Fe2Pt [Immm] by r²SCAN → stiffness matrix element C11 352 GPa, stiffness matrix element C12 165 GPa, stiffness matrix element C13 118 GPa, stiffness matrix element C22 216 GPa, stiffness matrix element C23 191 GPa, stiffness matrix element C33 273 GPa
NaBiSnS3 [P21/m] by r²SCAN+rVV10 shifted to the HSE06 gap → index of refraction at 45° to the a-axis for a wavelength of 589 nm 3.44, refractive index n_b at 589 nm 3.47, 589 nm refractive index for polarization 31° off the c-axis 3.68
KTlS [P3m1] by N12-SX → calculated bandgap energy 2.32 eV
TaN on ZnS(001) by r²SCAN with HSE06 band edges (remark: this method failed a lab check: a barrier's change between two contacts on one III–V crystal; this method failed a lab check: a barrier's change between two nitrides or other such compounds on Si or Ge) → electron injection barrier 1.46 eV, hole injection barrier 1.90 eV
Sr2PdPt4As3 [P-4m2] by r²SCAN → density of states at the Fermi level with spin-orbit coupling 0.47 per eV per atom
IrCo3GeSi3 [R3] by PBEsol (remark: without LO-TO splitting) → maximum zone-center phonon frequency (no LO-TO splitting) 409 1/cm
AuSbAs [P213] by r²SCAN → Sb-site V_zz -1.64 ×10²¹ V/m², Sb-site field-gradient asymmetry parameter 0.00, magnitude of e²qQ/h at the Sb site 21.5 MHz, frequency of the uppermost Sb NQR line 6.45 MHz, As-site V_zz -1.57 ×10²¹ V/m², As-site field-gradient asymmetry parameter 0.00
Y5Te3 [P63/mcm] by r²SCAN+rVV10 (remark: metallic, and in good metals electrons carry most of the heat) → ratio of bulk to shear moduli (K/G) 2.23, longitudinal wave velocity 4.16 km s⁻¹, S-wave velocity V_S 2.21 km s⁻¹, average sound velocity 2.47 km s⁻¹, Θ_D 245 K, theoretical minimum κ_L 0.53 W m⁻¹ K⁻¹
ZnPtF6(11-20) on top of NaCl(100) by r²SCAN+rVV10 → work of separation W_sep 0.45 J m⁻², shortest distance across the interface 2.21 Å, interfacial dipole 1.36 eV
Hf3Rh4Zn [R-3m] by r²SCAN → R at λ = 450 nm 38 %, R at λ = 550 nm 36 %, R at λ = 633 nm 39 %, R at λ = 650 nm 39 %
CdBeSe2 [Pna21] by r²SCAN → static ε_r 9.3
Na2PdF5 [C2/m], (110)-oriented surface by HSE06, as a correction to r²SCAN+rVV10 (remark: about 0.3 eV less on a face of like energy) → surface HSE06 ionization potential 7.59 eV
K4B10O15(OH)4 [C2/c] by r²SCAN → volume per atom 11.0 Å^3/atom [measured: volume 11.06 Å³/atom (293 K, diffraction)]
YWC2 [Pnma] by r²SCAN with spin–orbit coupling (remark: The undoped crystal's own electrons and holes change the coefficient by 10 μV/K or more up to 10²¹ per cm³ at 300 K, up to 10²¹ at 600 K and up to 10²¹ at 900 K, and the second set's often at heavier doping and lower temperature too. Those values, of which some even have their sign reversed, hang on the overlap, and on giving electrons and holes the same relaxation time. r2SCAN can close a real gap. HSE06 gives these bands no gap) → n_i(300 K) 1.9e+21 cm^-3, n_i(600 K) 2.1e+21 cm^-3, n_i(900 K) 2.3e+21 cm^-3
EuRu2Ge2 [I4/mmm] by r²SCAN → Im ε_inter at ħω = 3 eV 12, Im ε_inter at ħω = 5 eV 8.5
Mg2Al2S5 [P-3m1], Mg monovacancy by r²SCAN+rVV10 with HSE06 band edges (remark: further charges may be stable) → photoluminescence linewidth at 300 K for recombination of a conduction-band electron with the defect in charge state -1 0.45 eV
C6H2Cl4InN2S4 [Cmcm] by HSE06 → calculated minimum direct energy gap 0.92 eV
Sr2AgCuO4 [P4/mmm], mobile holes (h⁺) by r²SCAN with spin–orbit coupling (remark: The undoped crystal's own electrons and holes change the coefficient by 10 μV/K or more up to 10²¹ per cm³ at 300 K, up to 10²¹ at 600 K and up to 10²¹ at 900 K, and the second set's often at heavier doping and lower temperature too. Those values hang on the overlap, and on giving electrons and holes the same relaxation time. r2SCAN can close a real gap. HSE06 gives these bands no gap) → Seebeck coefficient at 900 K and a carrier concentration of 1e+18 cm⁻³ 18 μV K⁻¹, Seebeck coefficient at 900 K and a carrier concentration of 1e+19 cm⁻³ 18 μV K⁻¹, Seebeck coefficient at 900 K and a carrier concentration of 1e+20 cm⁻³ 17 μV K⁻¹, Seebeck coefficient at 900 K and a carrier concentration of 1e+21 cm⁻³ 15 μV K⁻¹
La4RhIrSe2 [P2/m] by r²SCAN+rVV10 → stiffness matrix element C44 33.9 GPa, stiffness matrix element C55 33.4 GPa, stiffness matrix element C66 34.7 GPa, stiffness matrix element C15 -12.1 GPa, stiffness matrix element C25 11.5 GPa, stiffness matrix element C35 -0.2 GPa
Na2Sn(BO3)2 [R-3] by HSE06 → calculated minimum direct energy gap 5.84 eV, calculated band-gap energy (incl. SOC) 5.29 eV, calculated smallest same-k valence-to-conduction gap with SOC 5.84 eV
Zn4HgSeTe4 [P1], biaxial ε_∥ = +2.4%, (001) plane by PBEsol → calculated lowest direct band-gap energy E_dir 0.473 eV
NaCoFeF6 [P-31c] by r²SCAN+U → magnitude of e²qQ/h at the Co site 96.1 MHz, frequency of the uppermost Co NQR line 20.6 MHz, Fe-site V_zz 2.19 ×10²¹ V/m², Fe-site field-gradient asymmetry parameter 0.00, F-site V_zz -6.30 ×10²¹ V/m², F-site field-gradient asymmetry parameter 0.64
Zr2CuZn6 [P-3m1] by r²SCAN → unscreened Drude plasma energy 4.43 eV, ħω of the lowest plasmon 14.10 eV, plasmonic figure of merit −ε′/ε″ at 633 nm 0.32, solar energy absorption of an opaque layer 38 %, T_vis of a 10 nm film 31 %, spectral width of the hyperbolic regime 0.00 eV
SrZrTeO6 [P312] by r²SCAN → frequency of the strongest IR mode 442 1/cm, intensity of the strongest IR band 2271 km/mol, total IR intensity 6771 km/mol, highest polar LO phonon frequency 719 1/cm
HgTiS2 [R-3m] by r²SCAN → volume per atom 23.0 Å^3/atom
La3AgN [Cmcm] by r²SCAN+rVV10 → bulk modulus 56 GPa
KCNSe [P21/c], (010)-oriented surface, 3.7-Å-thick slab by PBEsol → surface electron affinity χ 1.59 eV
Ga2B2As3Sb [P3m1], biaxial ε_∥ = -1%, (10-10) plane by TM → density of states within about 0.2 eV of the Fermi energy 0.158 states/eV per atom
La4RuAl [C2/c] by r²SCAN → Ru-site V_zz 9.85 ×10²¹ V/m², Ru-site field-gradient asymmetry parameter 0.74, magnitude of e²qQ/h at the Ru site 110 MHz, frequency of the uppermost Ru NQR line 30.2 MHz, Al-site V_zz -1.53 ×10²¹ V/m², Al-site field-gradient asymmetry parameter 0.66
monazite-type BiPO4 [P21/c] by r²SCAN → electron effective mass 0.78 m₀
CaAgZn2F8 [I-4m2] by r²SCAN → volume per atom 14.3 Å^3/atom
Ni2HfSe3 [P21/m] by r²SCAN+rVV10 → occupation n_3d per Ni atom 8.8, centre of gravity of the occupied Ni 3d states with respect to the Fermi energy -2.06 eV, occupation n_5d per Hf atom 3.0, occupation n_4p per Se atom 4.5, centre of gravity of the occupied Se 4p states with respect to the Fermi energy -3.67 eV